First-principles data

## CaSc2O4 [Pnma], (100) surface, ending in Ca over O, from the bulk band edges
r2SCAN results
VBM depth below vacuum: 4.79 eV

## orthorhombic BiSeI (bismuth selenoiodide) [Pnma, no. 62]
LDA results
calculated smallest valence-to-conduction band separation at the same k-point: 1.38 eV
expt.: BiSeI (Pnma): smallest direct gap 1.39 eV (film, room-temperature photoluminescence peak)

## triclinic V4O3F9 [P1, no. 1]
r2SCAN+U shifted to the HSE06 gap results
calculated absorption onset relative to the band gap: 0.07 eV
photon energy hν at the 10 per micron onset of direct absorption: 2.82 eV
coefficient of direct absorption for 589 nm light: 0.00 per μm
ideal PCE at 0.5 μm absorber thickness (direct transitions only): 9.0 %

## orthorhombic LaMnNi4 [Cmmm, no. 65]
r2SCAN results
imaginary part of the interband dielectric function at 0.5 eV: 43
imaginary part of the interband dielectric function at 0.75 eV: 44
imaginary part of the interband dielectric function at 1 eV: 46
imaginary part of the interband dielectric function at 1.25 eV: 35
imaginary part of the interband dielectric function at 1.5 eV: 30
imaginary part of the interband dielectric function at 2 eV: 20

## tetragonal Sc4HfRu [P4/mmm, no. 123], (110)-oriented surface, 4.5 Å film
PBEsol results
γ_surf: 1.39 J/m^2

## rhombohedral Ga3B2P3Sb2 [R3m, no. 160]
r2SCAN results
cell parameter a: 3.793 angstrom
cell length c: 47.16 angstrom
density ρ: 4.810 g/cc
mean nearest-neighbour distance: 2.255 angstrom
shortest B–neighbor distance in the first coordination shell: 1.969 angstrom
maximum distance from B to its first-shell neighbors: 2.275 angstrom

## tetragonal SrTiO3 [I4/mcm], Mg on Ti's site next to Sc on Ti's site
HSE06 results
remark: sensitive to the host's soft mode; the perfect host can distort, which the reference lacks; Mg_Ti–Sc_Ti(0) has rearranged away from the named sites; the host may rearrange around Mg_Ti–Sc_Ti(0); Mg_Ti–Sc_Ti(-1) has rearranged away from the named sites; the host may rearrange around Mg_Ti–Sc_Ti(-1)
transition level ε(0/1-) measured from the VBM: 0.53 eV

## Ta2CSeTe, sheet
OFR2 results
remark: doubtful: it includes the strain energy of another functional's geometry
heat of formation: -0.70 eV/atom

## rhombohedral ordered Cd0.8Hg0.2S0.6Te0.4 [R3m, no. 160]
Stillinger-Weber (force field) results
G_Hill: 25.37 GPa
polycrystalline Young's modulus (Hill): 65.42 GPa
C11: 84.39 GPa
C12: 34.08 GPa
C13: 33.47 GPa
C33: 96.33 GPa

## rhombohedral Hf2Zr5B4N4 [R-3m, no. 166], (01-15)-oriented surface
r2SCAN results
electron work function: 3.34 eV

## orthorhombic LiCu6Al6 [Immm, no. 71]
r2SCAN results
DOS at EF: 0.33 per eV per atom

## monoclinic Rb2SrCd2O4 [C2/m, no. 12]
r2SCAN results
energy separation between the two highest valence bands: 0.00 eV

## BaReCl6 [R-3]
r2SCAN+rVV10 results
electron density-of-states effective mass: 4.8 m_0
Nc at 300 K: 2.6e+20 cm⁻³
spacing of the two lowest conduction bands in the spin channel of the CBM: 0.00 eV
effective mass of holes: 4.4 m_0
hole DOS effective mass: 4.4 m_0
effective DOS Nv (T = 300 K): 2.3e+20 cm⁻³

## monoclinic BaSrScSbO6 [Cm, no. 8]
r2SCAN results
maximum phonon frequency at Γ (simulation cell): 775.1 cm^-1

## rhombohedral HfNb3Co8 [R3m, no. 160]
r2SCAN results
net magnetization: 0.97 μ_B/atom

## hexagonal Sr2FeAuP2 [P-6m2, no. 187]
r2SCAN results
remark: not the ground state
net magnetization: 0.52 μ_B/atom